First-principles data

With HSE, we obtain for hexagonal boron nitride [No. 187] a calculated electronic band gap of 5.64 eV. Experiment gives it an optical gap of 6.04 eV (deep-UV cryogenic micro-photoluminescence of the exciton).